| formula | symmetry | case | method | volume [Å^3/atom] | expt. |
|---|---|---|---|---|---|
| RaRe2O8 (radium rhenium oxide) | P-3m1 | - | r2SCAN+rVV10 | 18.2 | - |
| Na2CrUS4 (sodium chromium uranium sulfide) | P2/m | - | DFT-r2SCAN | 21.2 | - |
| La3Te2O | C2/m | - | BEEF-vdW | 28.0 | - |
| LiIrNiGa | F-43m | - | DFT-HSE06 | 12.1 | - |
| FeSi-type PtAl | - | uniaxial strain ε = -2.4% along [001] | PBEsol+SOC | 14.3 | - |
| Sr4PSbICl | P2/m | - | PET-MAD-S 1.6 (machine-learned potential) | 35.4 | - |
| Mg8GeSi3O16 | Pm | - | DFT-r2SCAN | 10.5 | - |
| NiAs-type PdSb | - | - | r2SCAN+rVV10 | 20.4 | volume = 20.10 Å³/atom (diffraction) |
| Ru-Sn compound RuSn | Pm-3m | - | DFT-r2SCAN | 16.6 | - |
| Lu7HfW11SbO48 | P1 | - | DFT-r2SCAN | 12.8 | - |
| In2NP | P3m1 | -1.5% biaxial strain in the (0001) plane | HSEsol | 19.3 | - |
| Cs6AuI2Br3 | C2/m | - | r2SCAN+rVV10 | 50.0 | - |
| FeCo5Zn2B2 (iron cobalt zinc boride) | P4/mbm | - | DFT-r2SCAN | 10.2 | - |
| Cu2ZrO3 (copper zirconium oxide) | Pnna | - | DFT-r2SCAN | 12.0 | - |
| SrAgP (strontium silver phosphide) | P63/mmc | - | DFT-r2SCAN | 23.3 | volume = 23.09 Å³/atom (diffraction) |
| Sr5BiNi2O10 (strontium bismuth nickel oxide) | I4/mmm | - | DFT-r2SCAN | 13.7 | - |
| Pb2NiWO6 (lead nickel tungsten oxide) | Pnma | - | r2SCAN+U | 12.9 | - |
| ScRh4Si2 | Pnma | - | DFT-r2SCAN | 14.1 | - |
| La2UO6 (lanthanum uranium oxide) | Immm | - | DFT-r2SCAN | 14.1 | - |
| Pd-Cu-Ga compound Pd2CuGa | P4/mmm | (001) in-plane biaxial strain of +0.8% | DFT-r2SCAN | 13.8 | - |
| SrPtGe3 (strontium platinum germanide) | I4mm | at 5 GPa | MACE-MPA-0 (machine-learned potential) | 20.0 | - |
| Sr2CaNbO6 (strontium calcium niobium oxide) | P21/c | - | DFT-r2SCAN | 14.3 | - |
| Cu2Zn0.25Fe0.75GeS4 | I-42m | random substitutional alloy | DFT-r2SCAN | 18.4 | - |
| Mn2Tl3As2 (manganese thallium arsenide) | I4/mmm | - | DFT-r2SCAN | 24.3 | - |